Compound; Space group; System; Theory; Calculated energy gap [eV]; experiment
Zn(OH)2·H2O; P21; -; HSE; 4.85; -
beryllium thorium nitride BeThN2; Cmc21, orthorhombic; -; HSE; 2.11; -
HfZrGeSiO8; I-4, tetragonal; -; HSE06@PBE; 6.12; -
Ag-Cu-Sn compound AgCuSn; F-43m, cubic; on the lattice of AgCuAl; revPBE; 0.00; -
strontium nickel fluoride SrNi2F6; I-42m, tetragonal; -; r2SCAN+U; 5.04; -
rock salt zinc oxide; -; -; GGA-PBE; 0.94; ZnO (wurtzite, P63mc): band gap 3.37 eV
potassium mercury iodide K2HgI4; P21, monoclinic; -; HSE; 3.02; -
platinum(II) sulfide (PtS); P42/mmc, tetragonal; -; HSE06@PBE; 1.58; band gap 0.64 eV (thermal gap)
lithium barium arsenide LiBaAs; P63/mmc, hexagonal; -; HSE; 1.55; -
gadolinium vanadate (GdVO4); I41/amd, tetragonal; -; GGA-PBE; 2.96; -
magnesium indium telluride (MgIn2Te4); P-42m, tetragonal; -; rev-vdW-DF2; 0.72; -
RbB2F7; P-421m, tetragonal; -; HSE; 10.76; -
strontium bismuth iodide Sr2BiI; R-3m, rhombohedral; -; r²SCAN; 1.41; -
barium gold hydride BaAuH; P4/nmm, tetragonal; -; HSE; 1.04; -
RbTl2AlF6; Immm; -; HSE; 5.80; -
KAg2PS4; I-42m; -; DD-r2SCANH with spin-orbit coupling; 2.75; band gap 2.92 eV (powder, optical absorption edge)